ZnInAlSe₄ [I-4] by r²SCAN+rVV10 -> incompressibility 44 GPa
FePd8Pt2 [C2/m] by r2SCAN -> (ρλ)_max (worst transport axis) 11.8 ×10⁻¹⁶ Ω m², transport spin polarization 37 %
CaHgSn, (10-10) film, about 8 Å thick by r2SCAN -> electronic DOS in a window of about ±0.2 eV centered on the Fermi energy 0.596 states/eV per atom
TiMnCo₂Ir₂In₂ [P-4m2] by r2SCAN -> ħω_p 2.82 eV, Fermi-surface rms average of v_F 3.70 ×10⁵ m/s, ρλ 25.0 ×10⁻¹⁶ Ω m², smallest principal plasma frequency 2.07 eV, largest principal plasma frequency 3.12 eV, ρλ product along the best axis 21.1 ×10⁻¹⁶ Ω m²
tungstenite (WS₂) [P6₃/mmc], external pressure of 6 GPa by r²SCAN+D3(BJ) -> lowest q = 0 optical phonon frequency ν_opt (minus sign if imaginary) 40.60 cm^-1, orientation-averaged phonon thermal conductivity at room temperature 144.7 W/mK, phonon thermal conductivity κ_ph in the plane normal to c at room temperature 209.4 W/mK, c-axis phonon thermal conductivity κ_ph at room temperature 15.28 W/mK, direction-averaged lattice contribution to the thermal conductivity at room temperature with every element isotopically pure 210.2 W/mK; vs measured: WS2 (P63/mmc) at ambient pressure: thermal conductivity = 53 W/(m K) (bilayer), thermal conductivity = 124 W/(m K) (in the basal plane, 295 K), thermal conductivity = 1.7 W/(m K) (along c, 295 K)
NiPd₂Fe [P4/mmm], -1% (001) biaxial strain by HSE06 -> electronic DOS in a window of about ±0.2 eV centered on the Fermi energy 0.443 states/eV per atom, spin polarization near the Fermi level -51.03 %, maximum site-projected spin moment 3.697 μB
Cu₃PSe₃S [Cm] by r2SCAN -> electron DOS effective mass 0.43 m_e, 300 K effective density of conduction-band states N_C 7e+18 cm⁻³, spacing of the two lowest CBs 0.83 eV, hole eff. mass 0.56 m_e, valence-band density-of-states effective mass 1.2 m_e, N_v at room temperature 3.2e+19 cm⁻³
2H-CuScO₂ [P6₃/mmc], Mg_Cu defect by r²SCAN with HSE06 band edges (remark: further charges may be stable) -> ZPL position for hole capture by a center of charge -1 2.53 eV, E_rel (h⁺ capture at q = -1) 0.83 eV, average phonon energy ⟨ħω⟩ for hole trapping at a defect of charge -1 49 meV, ΔE_b (classical, nonradiative hole capture, q = -1) 0.88 eV, photoluminescence peak energy for radiative recombination of a valence-band hole with the defect in charge state -1 1.71 eV, emission FWHM at room temperature for hole capture in charge state -1 0.55 eV
Cu₃AsSeS₃ [Cm], mobile holes (h⁺) by r²SCAN with spin–orbit coupling (remark: The undoped crystal's own electrons and holes change the coefficient by 10 μV/K or more up to 10²⁰ per cm³ at 300 K, up to 10²¹ at 600 K and up to 10²¹ at 900 K, and the second set's often at heavier doping and lower temperature too. Those values hang on the overlap, and on giving electrons and holes the same relaxation time. r2SCAN can close a real gap. HSE06 gives these bands a gap of 0.39 eV) -> maximum PF/τ at 600 K with a Seebeck coefficient of at least 100 μV/K in magnitude 35 ×10¹⁰ W/(m K² s)
SmCuPb [P6₃mc] by r²SCAN with spin–orbit coupling (remark: The undoped crystal's own electrons and holes change the coefficient by 10 μV/K or more up to 10²⁰ per cm³ at 300 K, up to 10²⁰ at 600 K and up to 10²¹ at 900 K, and the second set's often at heavier doping and lower temperature too. Those values, of which some even have their sign reversed, hang on the overlap, and on giving electrons and holes the same relaxation time. r2SCAN can close a real gap. In the DFT code and without spin-orbit coupling, HSE06 gives these bands no gap) -> undoped a-axis Seebeck coefficient at room temperature -18 μV/K, undoped a-axis Seebeck coefficient at 600 K -27 μV/K, undoped a-axis Seebeck coefficient at 900 K -30 μV/K, c-axis Seebeck coefficient α_c (undoped, T = 300 K) -33 μV/K, c-axis Seebeck coefficient α_c (undoped, T = 600 K) -55 μV/K, c-axis Seebeck coefficient α_c (undoped, T = 900 K) -61 μV/K
amorphous silicon lanthanum aluminum oxynitride (La/(Si+La+Al) = 0.1, Al/(Si+La+Al) = 0.07, N/(N+O) = 0.62) by r²SCAN+rVV10 (remark: a learned potential made the glass) -> mass density ρ_m 3.38 g cm⁻³
YBi(PO₄)₂ [I-4m2], electrons as charge carriers by HSE06 with spin–orbit coupling -> thermopower at 600 K for a doping level of 1e+18 cm⁻³ -720 μV/K, thermopower at 600 K for a doping level of 1e+19 cm⁻³ -522 μV/K, thermopower at 600 K for a doping level of 1e+20 cm⁻³ -327 μV/K, thermopower at 600 K for a doping level of 1e+21 cm⁻³ -152 μV/K